Measured properties

Task: give the experimental result for Ni (Fm-3m, 4 atoms per cell, diffraction).
Answer: volume of the unit cell 43.61 Å³, or 10.90 Å³ per atom

Task: give the experimental result for ErMn4Al8 (CeMn4Al8 type, I4/mmm, 26 atoms per cell).
Answer: volume of the unit cell 404.6 Å³, or 15.56 Å³ per atom

Q: What volume of the unit cell has been measured for LaAl20V2 (Fd-3m, Z = 8, diffraction)?
A: 3126 Å³, or 16.99 Å³ per atom.

Task: give the experimental result for BaLiF3 (Pm-3m, Z = 1, 298 K, powder neutron diffraction).
Answer: volume of the unit cell 63.69 Å³, or 12.74 Å³ per atom

Task: give the experimental result for CeO2 (Fm-3m, 12 atoms per cell, 298 K, diffraction).
Answer: volume of the unit cell 158.1 Å³, or 13.18 Å³ per atom

Q: What volume of the unit cell has been measured for Hg2Th (CaIn2 type, P63/mmc, 6 atoms per cell)?
A: 149.8 Å³, or 24.96 Å³ per atom.

Q: What volume of the unit cell has been measured for CsCl (rocksalt, Fm-3m, 8 atoms per cell)?
A: 345.9 Å³, or 43.24 Å³ per atom.

Q: What volume of the unit cell has been measured for TbNi2P2 (I4/mmm, Z = 2)?
A: 140.1 Å³, or 14.01 Å³ per atom.

Task: give the experimental result for YPd2Si2 (I4/mmm, Z = 2, powder, X-ray diffraction).
Answer: volume of the unit cell 168 Å³, or 16.80 Å³ per atom

Task: give the experimental result for Ca(ZnN)2 (P-3m1, Z = 1, powder X-ray diffraction).
Answer: volume of the unit cell 62.44 Å³, or 12.49 Å³ per atom

Task: give the experimental result for YbFe4P12 (filled skutterudite, Im-3, Z = 2).
Answer: volume of the unit cell 471.5 Å³, or 13.87 Å³ per atom

Task: give the experimental result for SrHg (Pm-3m, 2 atoms per cell, diffraction).
Answer: volume of the unit cell 61.86 Å³, or 30.93 Å³ per atom

Task: give the experimental result for AgCSN (C2/c, Z = 8, 293 K, diffraction).
Answer: volume of the unit cell 575.9 Å³, or 18.00 Å³ per atom

Task: give the experimental result for NaErS2 (R-3m, hexagonal axes, Z = 3).
Answer: volume of the unit cell 268.5 Å³, or 22.37 Å³ per atom

Q: What volume of the unit cell has been measured for CCl3 (Pnma, 32 atoms per cell, 100 K, diffraction)?
A: 712 Å³, or 22.25 Å³ per atom.

Task: give the experimental result for Al2PbO4 (Ama2, 28 atoms per cell, diffraction).
Answer: volume of the unit cell 396 Å³, or 14.14 Å³ per atom